Calculated properties

Compound & Space group & System & Method & Remark & top zone-centre optical mode [cm⁻¹] & experiment \\
\hline
sodium strontium arsenide (NaSrAs) & F-43m & - & DFT-PBEsol & without LO-TO splitting & 168 & - \\
yttrium dicarbide & P6/mmm & - & MACE-MPA-0 (machine-learned potential) & without LO-TO splitting & 584 & - \\
lanthanum platinum iodide (LaPtI) & P-3m1 & +1.5% isotropic strain within the (0001) plane & rev-vdW-DF2 & without LO-TO splitting & 164 & - \\
MnGa₂S₂Se₂ & P1 & - & DFT-PBEsol & without LO-TO splitting & 336 & - \\
magnesium thiochromite & Fd-3m & - & DFT (r2SCAN) & without LO-TO splitting & 382 & - \\
magnesium cadmium zinc selenide (MgCd₄ZnSe₆) & P3m1 & - & DFT-PBEsol & without LO-TO splitting & 300 & - \\
Si & C2/m & +1.2% biaxial strain in the (010) plane & GFN1-xTB (tight binding) & without LO-TO splitting & 448 & unstrained Si (diamond cubic, Fd-3m): highest zone-centre phonon 520 cm⁻¹ (single crystal, micro-Raman) \\
lanthanum titanium niobium germanide (La₂TiNbGe₂) & P-4m2 & - & PET-OMat-S (machine-learned potential) & without LO-TO splitting & 248 & - \\